DFT results

1. BaMg2Ge2 (I4/mmm): r²SCAN phonon-limited resistivity at 300 K along the best direction 60.31 μΩ cm
2. δ-hafnium nitride: GGA-PBEsol phonon-limited resistivity at 300 K along the best direction 11.00 μΩ cm, ratio of the highest to the lowest resistivity by direction 1.00, phonon-limited resistivity at 77 K by Ziman's formula 1.39 μΩ cm, rise of the phonon-limited resistivity with temperature at 300 K 0.416 % per K, Drude lifetime of the electrons at 300 K 5.1 fs, plasma energy in PBEsol 9.32 eV [observed: HfN (Fm-3m): plasma energy 8.01 eV (film, 295 K, Drude-Lorentz fit to published optical spectra)]
3. molybdenum mononitride (P-6m2): GGA-PBEsol phonon-limited resistivity at 300 K along the best direction 14.48 μΩ cm, ratio of the highest to the lowest resistivity by direction 5.12, phonon-limited resistivity at 77 K by Ziman's formula 1.77 μΩ cm, rise of the phonon-limited resistivity with temperature at 300 K 0.429 % per K, Drude lifetime of the electrons at 300 K 6.5 fs, plasma energy in PBEsol 6.15 eV